| formula | space group | system | theory | remark | result | measured |
|---|---|---|---|---|---|---|
| calcium rhodium boride (CaRh2B2) | Fddd | - | r²SCAN | - | density of electronic states at εF 0.16 per eV per atom | - |
| strontium nickel germanide (SrNi2Ge) | P63/mmc | - | r²SCAN | - | modulus of rigidity 36.1 GPa; Young's modulus of elasticity 94.2 GPa; Poisson ratio 0.31; theoretical density 6.06 g cm⁻³; bulk modulus −V(∂P/∂V) 76.0 GPa; universal elastic anisotropy (AU) 2.8 | - |
| Ba2HgSb2 | Cmc21 | - | r²SCAN+rVV10 | - | conduction-band density-of-states effective mass 0.14 m_e; Nc at 300 K 1.3e+18 cm⁻³; gap to the next-higher conduction band 0.52 eV; hole effective mass mp* 0.34 m_e; mdh* 0.39 m_e; effective density of states in the valence band at 300 K 6e+18 cm⁻³ | - |
| SrAl2Sn2 intermetallic | I4/mmm | - | r²SCAN | - | resistivity–mean free path product along the worst axis 75.0 ×10⁻¹⁶ Ω m² | - |
| AuC2N3 | Cmcm | - | rev-vdW-DF2 | doubtful | harmonic mean of the directional hole effective masses 0.867 m_e | - |
| glassy 34.2Al2O3·38.9SrO·26.8SiO2 | - | - | HSE06 | a learned potential made the glass | calculated band gap including tail states 4.970 eV | - |
| magnesium zirconium niobium oxide (MgZrNb2O8) | P2 | Vac(Nb) (q = 0) (site 2 of 2), 48-atom supercell | HSE06 | - | mean outward NN displacement Δr around the defect 0.243 Å; largest atomic shift in the host crystal 0.559 Å | - |
| beta-MgMoO4 | - | - | revPBE | - | calculated direct band gap 3.74 eV | band gap 4.97 eV (single crystal, optical absorption edge) |
| ruthenium copper silicide (Ru2CuSi) | Fm-3m | - | r²SCAN | - | magnetization M 0.00 μB/atom | - |
| Ni5AuZn6 | Cmmm | - | r²SCAN | - | abs. cross section per particle volume (small sphere in water, 400–700 nm) 22 μm²/μm³; abs. cross section per particle volume (small sphere in water, 700–1350 nm) 5.3 μm²/μm³ | - |
| zircon-type HfSiO4 | - | Cl(O) | r²SCAN with HSE06 band edges | - | emission FWHM at 300 K for hole capture in charge state -1 0.91 eV | - |
| SrBi2As2 | R-3m | - | r²SCAN+rVV10 | - | abs. cross section per particle volume (small sphere in water, 400–700 nm) 11 μm²/μm³; abs. cross section per particle volume (small sphere in water, 700–1350 nm) 7.3 μm²/μm³ | - |
| tantalum molybdenum boride (Ta3Mo2B6) | Cmmm | - | r²SCAN | - | mean Ta Bader volume 11.8 Å³; mean Mo Bader volume 13.4 Å³; mean B Bader volume 8.5 Å³ | - |
| NaAlO2 | P63/mmc | on the lattice of AgAlO2 | r²SCAN | - | harmonic mean of the directional hole effective masses 1.088 m_e | - |
| Mg7Pd2Zn2 | C2/m | - | r²SCAN | metallic, and in good metals electrons carry most of the heat | ratio of bulk to shear moduli (K/G) 1.81; vl 5.14 km/s; transverse elastic wave velocity vt 2.90 km/s; mean acoustic wave velocity 3.22 km/s; Debye characteristic temperature 365 K; theoretical minimum κL 0.88 W/mK | - |
| LaZrTaO6 | P-31c | - | MACE-MPA-0 (machine-learned potential) | - | frequency of the lowest Γ-point optical mode (negative values denote imaginary frequencies) 63.00 cm^-1 | - |
| Pd3Cu4Ag | I4/mmm | - | r²SCAN | - | occupation n_4d per Pd atom 9.5; centroid of the occupied Pd 4d PDOS (EF = 0) -2.63 eV; occupation n_3d per Cu atom 9.8; centroid of the occupied Cu 3d PDOS (EF = 0) -2.11 eV; occupation n_4d per Ag atom 9.8; centroid of the occupied Ag 4d PDOS (EF = 0) -4.92 eV | - |
| LiYPtPb intermetallic | F-43m | - | r²SCAN | - | harmonic mean of the directional hole effective masses 0.186 m_e | - |
| dysprosium chromium germanide (DyCr6Ge6) | Amm2 | (100) surface, outermost layer a half-occupied layer of DyGe2, subsurface 3 Cr | r²SCAN | - | directionally averaged tensile surface stress 0.3 N/m | - |
| α-Al(100)/tetragonal Rb2HgO2(001) junction | - | - | r²SCAN+rVV10 | - | minimum atom–atom distance between film and substrate 4.11 Å; interfacial dipole shift 1.56 eV | - |
| yttrium silver gold sulfide (Y2AgAuS4) | P-6m2 | - | r²SCAN+rVV10 shifted to the HSE06 gap | - | n∞ 2.30; ion-clamped dielectric constant 5.30; index of refraction n for 589 nm light 2.43; long-wavelength Δn 0.237; birefringence (λ = 589 nm) 0.270; Vd 14 | - |
| glassy 50.9Ta2O5·27.7Ga2O3·21.4HfO2 | - | - | r²SCAN | a learned potential made the glass | ε(0) 14.449 | - |
| VCr2Mn | Immm | - | r²SCAN | - | main component Vzz of the EFG tensor at V -1.96 ×10²¹ V/m²; asymmetry parameter of the electric field gradient at V 0.48; absolute value of eQV_zz/h at the vanadium nucleus 2.47 MHz; highest nuclear quadrupole resonance frequency of vanadium 0.517 MHz; main component Vzz of the EFG tensor at Cr 0.15 ×10²¹ V/m²; asymmetry parameter of the electric field gradient at Cr 0.18 | - |
| rubidium thallium plutonium chloride (RbTl2PuCl6) | P21/c | - | r²SCAN+U | - | E_above_hull 27 meV atom⁻¹; theoretical density 4.65 g cm⁻³ | - |